Reported measurements

## Ag2Ge2Nd (I4/mmm, at 1.75 K, by magnetic susceptibility and magnetisation, on a single crystal)
Lab-measured results
direction of the moments: along [100]